Calculated properties

DFT (LDA) run on hexagonal TiB2 finished: atomic volume = 8 Å³/atom; vs experiment: volume 8.55 Å³/atom (diffraction)
DFT (PBEsol) run on Rb6OTe2 in No. 225 finished: atomic volume = 37 Å³/atom
SevenNet-0 (machine-learned potential) run on Ag3NbS2TeSe in No. 8 finished: atomic volume = 30 Å³/atom
hybrid DFT (HSE06) run on MnCoSi2 in P4/mmm finished: atomic volume = 10 Å³/atom
HSEsol run on NdGaO3 in No. 62 finished: atomic volume = 11 Å³/atom; vs experiment: volume 11.44 Å³/atom (diffraction)
r²SCAN+U run on CaNi2O4 in No. 15 finished: atomic volume = 11 Å³/atom
DFT (r2SCAN) run on Ba3Mg4Zn4 in No. 71 finished: atomic volume = 28 Å³/atom
DFT (r2SCAN) run on Fe4GaAl5 in P4/mmm, spins alternating (110) planes finished: atomic volume = 13 Å³/atom
DFT (r2SCAN) run on CaTaAsO6 in P-31c finished: atomic volume = 12 Å³/atom
DFT (r2SCAN) run on Au4Zn5 in No. 12 finished: atomic volume = 16 Å³/atom
MEAM (force field) run on Mn3Fe2Ni2 in No. 44, at 15 GPa finished: atomic volume = 11 Å³/atom
DFT (r2SCAN) run on FeNiPt2 in No. 123 finished: atomic volume = 14 Å³/atom
DFT (PBEsol) run on AgVO3 in No. 8 finished: atomic volume = 18 Å³/atom; vs experiment: AgVO3 (C2/c): volume 14.08 Å³/atom (diffraction)
r²SCAN+rVV10 run on C11H21O2P in No. 2 finished: atomic volume = 8 Å³/atom
LAK run on Cr3Al in No. 223 finished: atomic volume = 12 Å³/atom
DFT (PBEsol) run on LuGa2AlO6 in No. 148 finished: atomic volume = 11 Å³/atom